Computed values

| Crystal | Symmetry | Case | experimental value | Method | Remark | Result |
|---|---|---|---|---|---|---|
| I4/mmm Na4OI2(001) on P21/c Ba3P14(010) | - | - | - | r2SCAN+rVV10 | - | ideal work of separation (W_sep) 0.187 J/m2; minimum interfacial distance 2.81 angstrom; interfacial dipole -0.717 eV |
| BaMgF4 | Cmcm | electrons | - | r2SCAN with spin–orbit coupling | - | thermoelectric power at 300 K and a carrier density of 1e+18 cm⁻³ -408 μV/K; thermoelectric power at 300 K and a carrier density of 1e+19 cm⁻³ -216 μV/K; thermoelectric power at 300 K and a carrier density of 1e+20 cm⁻³ -70 μV/K |
| Zr3Zn intermetallic | Pm-3n | - | - | r²SCAN | - | shear modulus μ 54.4 GPa; Young's modulus 138 GPa; Poisson's ratio ν 0.27; ρ 6.82 g/cm^3; K 99.7 GPa; elastic anisotropy index Aᵁ 0.19 |
| YWC2 | Pnma | - | - | HSE06 with spin–orbit coupling | - | σa/τ (undoped, 300 K) 120 ×10¹⁸ per Ω m s; σa/τ (undoped, 600 K) 110 ×10¹⁸ per Ω m s; σa/τ (undoped, 900 K) 110 ×10¹⁸ per Ω m s; σb/τ (undoped, 300 K) 310 ×10¹⁸ per Ω m s; σb/τ (undoped, 600 K) 310 ×10¹⁸ per Ω m s; σb/τ (undoped, 900 K) 320 ×10¹⁸ per Ω m s |
| Y5Pb3 intermetallic | P6_3/mcm | - | formation enthalpy -519 kJ/mol (by direct synthesis calorimetry) | r²SCAN | - | formation energy per atom -0.74 eV per atom |
| Ag2GaBO4 | I-4 | - | - | r²SCAN | without LO-TO splitting | highest phonon wavenumber at q = 0 (without LO–TO splitting) 882 1/cm |
| Ni3VTe4 (nickel vanadium telluride) | P-43m | - | - | r2SCAN with spin–orbit coupling | - | spin-only magnetisation 0.15 T |
| Ba2Au3InGe4 (barium gold indium germanide) | P-4m2 | - | - | r²SCAN | - | B0 70 GPa |
| Rb4KNaBi2 | P-6m2 | - | - | r²SCAN | doubtful: the gap is so narrow that the bands may be inverted | electron band mass 0.10 m0 |
| MgPd6Zn intermetallic | P4/mmm | - | - | r²SCAN | - | D(EF) 1.00 per eV per atom |
| CsCuO (cesium copper oxide) | Cmcm | - | - | r2SCAN+rVV10 | - | rms atomic displacement of cesium per Cartesian direction at 0 K 0.051 angstrom; rms atomic displacement of copper per Cartesian direction at 0 K 0.051 angstrom; rms atomic displacement of oxygen per Cartesian direction at 0 K 0.068 angstrom |
| UFeGa intermetallic | P-62m | - | - | MACE-MPA-0 (machine-learned potential) | - | mean atomic volume 16.4 Å³ per atom |
| La2PdPt intermetallic | R-3m | - | - | r²SCAN | - | D(EF) 0.56 per eV per atom |
| Ag2Zn4Al3 intermetallic | P3m1 | - | - | r²SCAN | - | avg. Bader charge (Ag) -0.38 e; avg. Bader charge (Zn) -0.13 e; avg. Bader charge (Al) 0.43 e |
| ScTaFe2 intermetallic | Fm-3m | - | - | r²SCAN | - | d ln M/d ln V 10.1; K 121 GPa |
| Cs2RbCoH6 (cesium rubidium cobalt hydride) | Fm-3m | - | - | r²SCAN | - | elastic stiffness C11 41.2 GPa; elastic stiffness C12 15.5 GPa; elastic stiffness C44 15.5 GPa |
| SrCuTeF | P4/nmm | terbium-on-strontium substitution (TbSr) | - | HSE | 4f levels left out | charge-state transition level (1+/0) referenced to the VBM 1.91 eV; charge-state transition level (1+/0) under the CBM 0.63 eV; charge-state transition level (0/1−) referenced to the VBM 2.02 eV; charge-state transition level (0/1−) under the CBM 0.52 eV |
| melt-quenched amorphous indium tin oxide (Sn/(In+Sn) = 0.46) | - | - | - | r2SCAN+rVV10 | a learned potential made the glass; this method failed its lab check; its conductivities tend to be low | AF thermal conductivity at 600 K 0.911 W/m·K |
| VAu2 intermetallic | Immm | - | - | r²SCAN | - | max. atomic moment 2.22 μ_B; magnetization 0.00 T; spin polarization ratio at the Fermi energy (absolute value) 0.00 %; energetic preference for ferromagnetism over the lowest-lying alternative ordering -125 meV per magnetic atom |
| MgMoF6 (magnesium molybdenum fluoride) | C2/m | oxygen-on-fluorine substitution (OF) (site 1 of 2), substitution level 1/24 | - | vdW-DF-C09 | - | total spin magnetic moment of the cell 7 μ_B; largest atomic spin magnetic moment 1.581 μ_B |
| rock-salt thallium(I) chloride | Fm-3m | - | TlCl (CsCl type, Pm-3m): Poisson's ratio 0.33 (300 K, Hill average from single-crystal constants, ultrasonic pulse); TlCl (Pm-3m): shear modulus 9.3 GPa, Young's modulus 25 GPa | PET-OMAD-S (machine-learned potential) | - | polycrystalline shear modulus in the Voigt-Reuss-Hill approximation 6.09 GPa; VRH Young's modulus 16.77 GPa; elastic stiffness c11 49.90 GPa; elastic stiffness c12 9.02 GPa; elastic stiffness c44 1.84 GPa; Poisson's ratio (Voigt–Reuss–Hill average) 0.377 |
| ZrTi2Ni2Pd2As4 | Pm | - | - | r²SCAN | - | B0 142 GPa |
| LaRu2GeN | Cmcm | Mössbauer signal from 99Ru nuclei | - | r²SCAN | - | Ru IS vs. Ru metal -0.33 mm/s; e²qQ for Ru 0.46 mm/s; principal EFG component Vzz at the Ru site 5.95 ×10²¹ V/m²; EFG asymmetry parameter η at the Ru site 0.90 |
| Ti6Ru5OsP6 (titanium ruthenium osmium phosphide) | Amm2 | - | - | r2SCAN+rVV10 | - | shear modulus μ 114 GPa; Young's modulus 296 GPa |
| Mg3CuGa2 intermetallic | Ibam | - | - | r²SCAN | - | unscreened plasma energy of the conduction electrons 6.03 eV; lowest bare plasma energy over all polarisations 4.30 eV; position of the lowest plasmon resonance 12.97 eV; localized surface plasmon resonance quality factor −ε1/ε2 at 633 nm 0.22; solar absorptivity of the opaque material 27 %; visible light transmittance of a 10 nm film 11 % |
| ZrMoN | P4/nmm | - | - | r2SCAN+SOC | - | formation energy per atom -1.28 eV per atom |
| F-43m GaAs(110) on P63/mmc AgAlO2(10-10) | - | - | - | r2SCAN+rVV10 | - | ideal work of separation (W_sep) 0.70 J/m2; minimum interfacial distance 1.99 angstrom; interfacial dipole 0.63 eV |
| VInSn4 intermetallic | P4/mcc | - | - | r²SCAN | - | maximum local spin magnetic moment μ_spin within a sphere 1.79 μ_B |
| a-Fe–Co–Zr–B (82 at.% Fe, 6 at.% Co, 6 at.% Zr and 6 at.% B) | - | - | - | r²SCAN | a learned potential made the glass | constant-volume specific heat (harmonic approximation, 100 K) 0.237 J/(g K); constant-volume specific heat (harmonic approximation, 150 K) 0.322 J/(g K); constant-volume specific heat (harmonic approximation, 200 K) 0.367 J/(g K); constant-volume specific heat (harmonic approximation, 250 K) 0.392 J/(g K); constant-volume specific heat (harmonic approximation, 300 K) 0.408 J/(g K); constant-volume specific heat (harmonic approximation, 400 K) 0.425 J/(g K) |
| BaSc4S6 (barium scandium sulfide) | Cmcm | - | - | r²SCAN | - | bandwidth of hyperbolic dispersion 0.35 eV; ⟨ε2^inter⟩ (800–2500 nm) 7.4 |
| Cu2HgPbS4 (copper mercury lead sulfide) | I-42m | ε_biax = +2% in the (001) plane, all other strains zero | - | HSE | - | lowest zone-centre optic mode frequency (negative when imaginary) 46.35 1/cm |
| TbNiB4 (terbium nickel boride) | I4/mmm | - | - | r²SCAN | - | formation energy per atom -0.65 eV per atom |